In experiments on MgCN2 (R-3m), the formation enthalpy is -60.3 kcal/mol (298 K). According to r2SCAN+rVV10, MgCN2 (R-3m) has a heat of formation of -0.79 eV/atom.

At the r2SCAN+U level, BaTi3O7 (R-3m) shows a heat of formation of -3.30 eV/atom.

At the r2SCAN level, La<sub>3</sub>Ga<sub>8</sub> (Immm) shows a heat of formation of -0.73 eV/atom.

At the r2SCAN+rVV10 level, Pb<sub>15</sub>MnS<sub>48</sub> (P1) shows a heat of formation of -0.26 eV/atom.

At the PBEsol level, Li<sub>3</sub>Al<sub>2</sub>GaO<sub>6</sub> (Cm) shows a heat of formation of -2.29 eV/atom.

At the r2SCAN+rVV10 level, CdAlSbTe (R3m) shows a heat of formation of -0.36 eV/atom.

According to PET-OMat-S (machine-learned potential), Zn2Si (Fm-3m) has a heat of formation of 0.11 eV/atom.

At the OFR2 level, Ir<sub>2</sub>Co<sub>4</sub>Pt (Imm2) (remark: doubtful: it includes the strain energy of another functional's geometry) shows a heat of formation of 0.02 eV/atom.

According to r2SCAN+rVV10, Ge<sub>3</sub>Te<sub>2</sub>Se (P3m1) has a heat of formation of -0.08 eV/atom.

At the r2SCAN+rVV10 level, TlAgCeBr6 (P-31c) shows a heat of formation of -1.27 eV/atom.

At the PBE level, orthorhombic ZnSiN2 (Pna21) shows a heat of formation of -0.76 eV/atom.

In experiments on YSb (Fm-3m), the formation enthalpy is -249.3 kJ/mol (powder, high-temperature direct synthesis calorimetry). At the HSE06 level, yttrium monoantimonide (P6<sub>3</sub>/mmc) (remark: doubtful: it includes the strain energy of another functional's geometry) shows a heat of formation of -1.19 eV/atom.

At the MACE-MPA-0 (machine-learned potential) level, W<sub>7</sub>Co<sub>6</sub> (R-3m) shows a heat of formation of -0.04 eV/atom.

At the r2SCAN level, SrCu<sub>3</sub>Hf<sub>4</sub>O<sub>12</sub> (Im-3) shows a heat of formation of -2.80 eV/atom.

At the r2SCAN+rVV10 level, CsYTe<sub>2</sub> (R-3m) shows a heat of formation of -1.67 eV/atom.

According to r2SCAN+U, CsTl<sub>2</sub>NpBr<sub>8</sub> (P2/m) has a heat of formation of -1.30 eV/atom.

At the r2SCAN level, CaCuSnS<sub>2</sub> (P4/nmm) shows a heat of formation of -0.81 eV/atom.

At the HSEsol level, Y<sub>3</sub>SbO<sub>6</sub> (R-3) shows a heat of formation of -3.04 eV/atom.

At the r2SCAN level, MgPdAu (Cm) shows a heat of formation of -0.58 eV/atom.

According to r2SCAN, ZnMo<sub>2</sub>O<sub>4</sub> (Ima2) has a heat of formation of -1.79 eV/atom.

At the r2SCAN+D4 level, HfPtGe (Pnma) shows a heat of formation of -0.96 eV/atom.

At the SCAN level, Hf<sub>5</sub>S<sub>3</sub>Se<sub>5</sub>Te<sub>2</sub> (P3m1) (remark: doubtful: it includes the strain energy of another functional's geometry) shows a heat of formation of -1.43 eV/atom.

According to HSE06, Mg<sub>4</sub>Ag<sub>2</sub>Au<sub>4</sub>InHg (P2/m) has a heat of formation of -0.39 eV/atom.

According to GAM, ordered Ba<sub>0.5</sub>Ca<sub>0.5</sub>O<sub>10</sub> (I4/mmm) (remark: doubtful: it includes the strain energy of another functional's geometry) has a heat of formation of -0.18 eV/atom.

According to r2SCAN+U, BaUTaO6 (P-31c) has a heat of formation of -3.42 eV/atom.

At the PET-MAD-S 1.6 (machine-learned potential) level, V<sub>3</sub>SnN (Pm-3m) shows a heat of formation of -0.63 eV/atom.

According to r2SCAN, Pd<sub>8</sub>As<sub>2</sub>Se (C2/m) has a heat of formation of -0.30 eV/atom.

According to r2SCAN, Y<sub>3</sub>RhGa<sub>3</sub>Sn<sub>2</sub> (P-62m) has a heat of formation of -0.78 eV/atom.

At the mBEEF level, AgLa<sub>3</sub>Y<sub>2</sub> (P4/mmm) shows a heat of formation of -0.07 eV/atom.

According to TM, SrCuCl<sub>4</sub> (I4/mcm) (remark: not the ground state) has a heat of formation of -1.59 eV/atom.

At the r2SCAN+rVV10 level, Ir<sub>2</sub>AsO<sub>5</sub> (P2/m) shows a heat of formation of -0.92 eV/atom.

According to r2SCAN+U+rVV10, K<sub>6</sub>Li<sub>2</sub>MnW<sub>6</sub>O<sub>24</sub>·12H<sub>2</sub>O (R-3m) has a heat of formation of -1.71 eV/atom.